With PBEsol, we obtain for MnFeNiGa in Imm2 a V/N of 11 Å³/atom.
With Boltzmann equation in r2SCAN, we obtain for BaSiP2 in C2/c a proportion of κ_L due to wave-like phonon tunnelling at 300 K (Boltzmann equation, r2SCAN) of 22.90 %, a lattice thermal conductivity anisotropy ratio κ_max/κ_min at 300 K (BTE, r2SCAN) of 2.11, a minimum over directions of the lattice thermal conductivity κ_l at 300 K from r2SCAN Boltzmann transport of 0.58 W/(m·K), an average phonon linewidth-to-frequency ratio at 300 K from the Boltzmann transport equation with r2SCAN of 4.08 % and an isotropic average of the lattice thermal conductivity tensor at 300 K (Boltzmann transport, r2SCAN meta-GGA) of 0.98 W/(m·K).
Calculations on a Mn5Si3-type Y5Si3(0001)/δ-Ni2Si(101) junction with r2SCAN+rVV10 yield a work of separation of 3.09 J m⁻², a minimum atom–atom distance between film and substrate of 2.42 Å and a contact potential across the interface of -2.60 eV.
Calculations on C vacancy in C18H18Br2N2 in P21/c (site 4e at 0.19 0.09 0.39) with r2SCAN+rVV10 with HSE06 band edges yield a number of unpaired spins in charge state 0 of 0.00, a number of unpaired spins in charge state -1 of 1 and a number of unpaired spins in charge state -2 of 0.00.
Calculations on Fe2Co5 in C2/m with r2SCAN yield a principal EFG component V_zz at the Fe site of 0.72 ×10²¹ V/m² and an EFG asymmetry parameter η at the Fe site of 0.66.
With AM05, we obtain for Nb2VRh in P4/mmm a density of electronic states g(E) within roughly 0.2 eV on either side of the Fermi level of 0.889 states/eV per atom and a mean magnitude of the group velocity on the Fermi surface of 2.983 10⁵ m/s.
With BEEF-vdW, we obtain for NbRh3 in Pm-3m an a-axis lattice constant of 3.908 Å. When NbRh3 (Pm-3m) is measured, a = 3.865 Å (diffraction).
With r2SCAN, we obtain for interstitial Ca in amorphous Si3N4 (mean over sites, Fermi level at the valence band's top, against fcc Ca) (remark: the same calculation in HSE06 failed its lab check in oxides; a learned potential made the glass) a formation energy of the defect with charge +2 of -3.59 eV and a formation energy of the defect with charge +1 of -1.97 eV.